Within HSE06, TlTi$_{2}$Br$_{6}$ (C2/m, monoclinic) is found to have a calculated E$_{g}$ (direct) of 0.81 eV and a calculated electronic band gap E$_{g}$ with SOC included of 0.78 eV. Within HSE06, Rb$_{2}$TeF$_{6}$ (I4/m, tetragonal) is found to have a calculated E$_{g}$ (direct) of 5.53 eV, a calculated electronic band gap E$_{g}$ with SOC included of 5.20 eV and a calculated lowest direct bandgap including spin-orbit interaction of 5.28 eV. PbHfGe$_{2}$O$_{7}$ (C2, monoclinic) was studied in HSE06, where its calculated E$_{g}$ (direct) equals 4.85 eV, its calculated electronic band gap E$_{g}$ with SOC included equals 4.51 eV and its calculated lowest direct bandgap including spin-orbit interaction equals 4.56 eV. Ga2OSe2 (Cmc21) was studied in HSE06, where its calculated E$_{g}$ (direct) equals 3.37 eV. GaS (C2/m) was studied in HSE06+D3, where its calculated E$_{g}$ (direct) equals 2.67 eV, its ρ equals 4.04 g/cc and its E$_{compound}$ − E$_{competing}$ phases equals 32 meV atom⁻¹. Measurements on GaS (hexagonal layered, P63/mmc) find a smallest direct gap of 3.1 eV. Measurements on GaS (hexagonal, P63/mmc) find a density of 3.75 g/cm³. Within r²SCAN, MgAl$_{2}$SiO$_{6}$ (P2/c, monoclinic) is found to have a calculated E$_{g}$ (direct) of 5.38 eV. Within r²SCAN, Na$_{2}$Zn$_{3}$F$_{8}$ (C2/m, monoclinic) is found to have a calculated E$_{g}$ (direct) of 5.13 eV. Within HSE06, LiAg2F6 (P321) is found to have a calculated E$_{g}$ (direct) of 1.38 eV. Within HSE06, CsCdIBr2 (P21/m) is found to have a calculated E$_{g}$ (direct) of 4.00 eV, a calculated electronic band gap E$_{g}$ with SOC included of 3.71 eV and a calculated lowest direct bandgap including spin-orbit interaction of 3.71 eV. Mn$_{3}$SnBr$_{8}$ (R$\bar{3}$m, rhombohedral) was studied in r2SCAN+U+rVV10, where its calculated E$_{g}$ (direct) equals 2.99 eV and its calculated electronic band gap E$_{g}$ with SOC included equals 2.86 eV. Within HSE06, In$_{6}$ReO$_{12}$ (R$\bar{3}$, rhombohedral) is found to have a calculated E$_{g}$ (direct) of 1.56 eV. C$_{12}$H$_{19}$BO$_{3}$ (P$\bar{1}$, triclinic) was studied in HSE06, where its calculated E$_{g}$ (direct) equals 4.87 eV and its calculated electronic band gap E$_{g}$ with SOC included equals 4.79 eV. CsGeSb (Pnma, orthorhombic) was studied in HSE06, where its calculated E$_{g}$ (direct) equals 2.28 eV and its calculated electronic band gap E$_{g}$ with SOC included equals 2.26 eV. monoclinic wolframite ScNbO$_{4}$ was studied in HSE06, where its calculated E$_{g}$ (direct) equals 5.22 eV, its ρ equals 4.83 g/cc and its E$_{compound}$ − E$_{competing}$ phases equals -51 meV atom⁻¹. In experiments on it, the band gap is 4.8 eV (monoclinic wolframite-type, powder, UV-vis diffuse reflectance). Within HSE06, CdSiAsP (I212121) is found to have a calculated E$_{g}$ (direct) of 1.86 eV, a calculated electronic band gap E$_{g}$ with SOC included of 1.84 eV, a ρ of 4.53 g/cc and an E$_{compound}$ − E$_{competing}$ phases of 7 meV atom⁻¹. Within HSE06, PtTe$_{2}$Br (C2/m, monoclinic) is found to have a calculated E$_{g}$ (direct) of 0.31 eV, a calculated electronic band gap E$_{g}$ with SOC included of 0.09 eV and a calculated lowest direct bandgap including spin-orbit interaction of 0.14 eV. Sn(CH$_{3}$)$_{2}$(SCN)$_{2}$ (Pmmn, orthorhombic) was studied in HSE06, where its calculated E$_{g}$ (direct) equals 4.99 eV, its calculated electronic band gap E$_{g}$ with SOC included equals 4.93 eV and its calculated lowest direct bandgap including spin-orbit interaction equals 4.98 eV. Within HSE06, CaMoO$_{4}$ (I4$_{1}$/amd, tetragonal) is found to have a calculated E$_{g}$ (direct) of 5.28 eV and a calculated electronic band gap E$_{g}$ with SOC included of 5.27 eV. In experiments on CaMoO4 (tetragonal scheelite, I41/a), the band gap is 3.79 eV (powder, UV-vis diffuse reflectance) and the band gap is 4.5 eV (single crystal, optical absorption). ZnSO$_{4}$·7H$_{2}$O (P2$_{1}$2$_{1}$2$_{1}$, orthorhombic) was studied in HSEsol, where its calculated E$_{g}$ (direct) equals 6.95 eV. Within HSE06, KErSnI$_{6}$ (P312, trigonal) (remark: 4f levels left out) is found to have a calculated E$_{g}$ (direct) of 3.63 eV, a calculated electronic band gap E$_{g}$ with SOC included of 3.35 eV and a calculated lowest direct bandgap including spin-orbit interaction of 3.35 eV. MoTeS (R3m, rhombohedral) was studied in HSE06, where its calculated E$_{g}$ (direct) equals 1.80 eV, its calculated electronic band gap E$_{g}$ with SOC included equals 0.91 eV and its calculated lowest direct bandgap including spin-orbit interaction equals 1.63 eV. Within HSE06, forsterite (Mg$_{2}$SiO$_{4}$) is found to have a calculated E$_{g}$ (direct) of 6.73 eV. Experiment gives it a band gap of 8.7 eV (forsterite, 300 K, normal-incidence specular reflectance). AgCu$_{2}$F$_{8}$ (P2$_{1}$/c, monoclinic) was studied in HSE06, where its calculated E$_{g}$ (direct) equals 2.59 eV. Within HSE06, Fr3Mg2F7 (I4/mmm) is found to have a calculated E$_{g}$ (direct) of 7.58 eV, a calculated electronic band gap E$_{g}$ with SOC included of 6.78 eV and a calculated lowest direct bandgap including spin-orbit interaction of 6.80 eV. KC6O3NH2Cl2 (P-1) was studied in r2SCAN+rVV10, where its calculated E$_{g}$ (direct) equals 1.50 eV. cubic spinel Cd$_{2}$GeO$_{4}$ was studied in HSE06, where its calculated E$_{g}$ (direct) equals 2.33 eV. CrPN$_{3}$ (Amm2, orthorhombic) was studied in HSE06, where its calculated E$_{g}$ (direct) equals 0.77 eV. Rb$_{2}$Sb$_{4}$S$_{7}$ (P$\bar{1}$, triclinic) was studied in HSE06, where its calculated E$_{g}$ (direct) equals 2.77 eV. Ca$_{6}$Te$_{5}$Se (C2/m, monoclinic) was studied in HSE06, where its calculated E$_{g}$ (direct) equals 3.02 eV, its calculated electronic band gap E$_{g}$ with SOC included equals 2.05 eV and its calculated lowest direct bandgap including spin-orbit interaction equals 2.86 eV. Within r²SCAN, CdTeO3 (P21/c) is found to have a calculated E$_{g}$ (direct) of 3.62 eV and a calculated electronic band gap E$_{g}$ with SOC included of 3.47 eV. As measured, CdTeO3 (phase not stated) has a band gap of 3.9 eV (direct). Within r²SCAN, PbBiO$_{2}$I (I4mm, tetragonal) is found to have a calculated E$_{g}$ (direct) of 2.58 eV and a calculated electronic band gap E$_{g}$ with SOC included of 1.62 eV. Experimentally, PbBiO2I (alloy, I4/mmm) has a band gap of 2.34 eV (optical absorption). Within r²SCAN, Mg$_{2}$TaO$_{4}$ (P1, triclinic) is found to have a calculated E$_{g}$ (direct) of 0.75 eV.